Calculated properties

Compound, Symmetry, System, Functional, Remark, Result, experiment
Nb6MoCr, I4/mmm, -, r²SCAN, -, ρλ figure of merit along the worst transport axis 10.3 ×10⁻¹⁶ Ω m²; transport spin polarisation 6 %, -
Mg5Ag3, I4/mcm, -, r²SCAN, -, L* 94; color coordinate a* -1; b* 0.00; C* (CIELAB color) 1, -
K3AgPb2O6, C2/m, -, r²SCAN, -, calculated band gap 0.30 eV, -
KCuPaTe3, Cmcm, -, r2SCAN+rVV10, -, K-site Vzz 0.34 ×10²¹ V/m²; quadrupole asymmetry parameter for potassium 0.20; K quadrupolar coupling constant CQ (absolute value) 0.490 MHz; highest K NQR frequency 0.246 MHz; Cu-site Vzz -0.26 ×10²¹ V/m²; quadrupole asymmetry parameter for copper 0.25, -
Rb3AcBi2O6, P-3m1, -, r²SCAN, -, atomic volume 22.9 Å^3/atom, -
NbNi2Se3, P21/m, -, r2SCAN+rVV10, -, absorptive part ε2 of the interband dielectric function averaged from 800 to 2500 nm 11, -
orthorhombic CsPbBr3, -, -, PBEsol, -, static relative permittivity 18.7, static permittivity = 20.5 (MHz dielectric measurement)
K2RuTaO6, Cmmm, -, r²SCAN, -, magnetic moment 0.00 μB/atom, -
P63/mmc Ti3Al(0001) on R-3m Sb2Te3(0001), -, -, r2SCAN+rVV10, this method failed a lab check: work of separation, work of separation W_sep 1.54 J m-2, -
Sr2TaN3, C2/c, self-trapped hole (STH), r²SCAN, -, polaron self-trapping energy 0.12 eV; energy level above the valence band maximum 0.53 eV; lattice deformation energy 0.41 eV, -
NaYMgWO6, P21, -, HSE06, -, calculated band gap 5.08 eV, -
PtGaTaO6, P42nm, -, r²SCAN, -, Ga-site Vzz 1.96 ×10²¹ V/m²; quadrupole asymmetry parameter for gallium 0.65; Ga quadrupolar coupling constant CQ (absolute value) 8.10 MHz; highest Ga NQR frequency 4.33 MHz; Ta-site Vzz -14.4 ×10²¹ V/m²; quadrupole asymmetry parameter for tantalum 0.71, -
FeSn2F6, P-1, -, r2SCAN+U+rVV10, -, shortest Fe–F distance 2.02 Å; shortest Sn–F distance 2.21 Å, -
Hg2ZnS3, P3m1, -, HSE06 + SOC, -, intrinsic Seebeck coefficient at 600 K with DOS scattering -776 μV K⁻¹; intrinsic Seebeck coefficient at 900 K with DOS scattering -508 μV K⁻¹, -
Ag2ZrF6, P42/mnm, -, r²SCAN, -, average volume of silver atoms by Bader partitioning 21.0 Å^3; average volume of zirconium atoms by Bader partitioning 9.9 Å^3; average volume of fluorine atoms by Bader partitioning 16.2 Å^3, -
Y8CTe3S3, R-3m, -, r2SCAN+rVV10, -, shortest Y–C distance 2.51 Å; shortest Y–S distance 2.69 Å; shortest Y–Te distance 3.06 Å, -
Na2Mg(CO3)2, R-3, -, r²SCAN, -, electron Fröhlich parameter αe 4.87; binding energy of the electron polaron 304 meV; electron polaron effective mass 4.4 m₀; hole–LO-phonon Fröhlich coupling αh 14.9; effective longitudinal optical phonon frequency 59 meV, -
HgGeS, P3m1, -, r2SCAN + SOC, "The undoped crystal's own electrons and holes change the coefficient by 10 μV/K or more up to 10¹⁸ per cm³ at 600 K and up to 10¹⁹ at 900 K, and the second set's often at heavier doping and lower temperature too. Those values hang on the gap, and on giving electrons and holes the same relaxation time. r2SCAN usually makes a gap too narrow. HSE06 gives these bands a gap of 0.94 eV", Seebeck coefficient at zero doping and T = 600 K -242 μV K⁻¹; Seebeck coefficient at zero doping and T = 900 K -166 μV K⁻¹, -
CeRhAl4Si2, P4/mmm, -, r²SCAN, -, N(EF) 0.36 per eV per atom, -
Y4Mg3, P6/mmm, -, r²SCAN, -, average Y Bader charge 0.51 e; average Mg Bader charge -0.68 e, -
CdZn7Se8, F-43m, "point defect V_Se, site multiplicity 16, Wyckoff letter e, coordinates 0.87 0.87 0.87", r2SCAN with HSE06 band edges, further charges may be stable, ZPL energy for hole capture by the +1 charge state 1.32 eV; E_rel (h⁺ capture at q = +1) 1.04 eV; mean phonon energy of the q → q + 1 hole-capture transition with q = +1 10 meV; lower bound to the Huang-Rhys S factor for hole capture at a centre in charge state +1 99.9; classical nonradiative hole-trapping barrier (defect charge +1 before capture) 0.02 eV, -
OsOBr2, Immm, -, r2SCAN+rVV10, -, largest sphere-integrated spin magnetic moment 0.34 Bohr magnetons, -
Li2Zn6FeGaO8(CO3)2, Pc, -, r2SCAN+U, -, magnitude of the spin-spiral wave vector q 342 ° per nm; pitch length of the magnetic spiral 11 Å, -
Sc3Te2, Pnma, -, r²SCAN, -, bulk elastic modulus 75 GPa, -
Ac5Np2O12, P1, -, r2SCAN+U, -, calculated minimum direct band gap 1.53 eV; calculated E_gap with SO coupling 1.32 eV, -
Mg4Rh3Ni, R-3m, -, r²SCAN, -, density of states within about 0.4 eV of the Fermi energy 0.516 states/eV per atom, -
tau-Mo2Co21B6, -, -, r²SCAN, -, N(EF) 0.76 per eV per atom, -
Ba2InAlSe5, Cmc21, "(010) surface, ending in Se over Se and Al, from the bulk band edges", r2SCAN+rVV10, -, surface ionization potential 6.03 eV, -
Mg2IrGa3, R-3m, -, r²SCAN, -, number of 5d electrons per iridium atom in filled states 8.3; centre of gravity of the occupied Ir 5d states with respect to the Fermi energy -3.29 eV; number of 4s electrons per gallium atom in filled states 1.1; centre of gravity of the occupied Ga 4s states with respect to the Fermi energy -7.52 eV; number of 4p electrons per gallium atom in filled states 2.7; centre of gravity of the occupied Ga 4p states with respect to the Fermi energy -4.32 eV, -
Li3LaAs2, P-3m1, T = 600 K, r²SCAN, -, lattice component of thermal conductivity (κl) 1.6 W/mK; lattice contribution to thermal conductivity in the isotopically pure limit 1.6 W/mK; κL at 100 nm grain size 1.4 W/mK; phononic thermal diffusivity 0.78 mm²/s; constant-volume heat capacity 2.09 MJ/(m³ K); Cv-weighted anharmonic phonon linewidth as % of frequency 7.8, -
Co4PtNi, P-6m2, -, MACE-MPA-0 (machine-learned potential), -, softest optical mode frequency at q = 0 (negative if unstable) 60.64 1/cm, -
CsAsCl6, F-43m, -, PBEsol, -, softest optical mode frequency at q = 0 (negative if unstable) 38.13 1/cm; signed birefringence (nε − nω) 0.000, -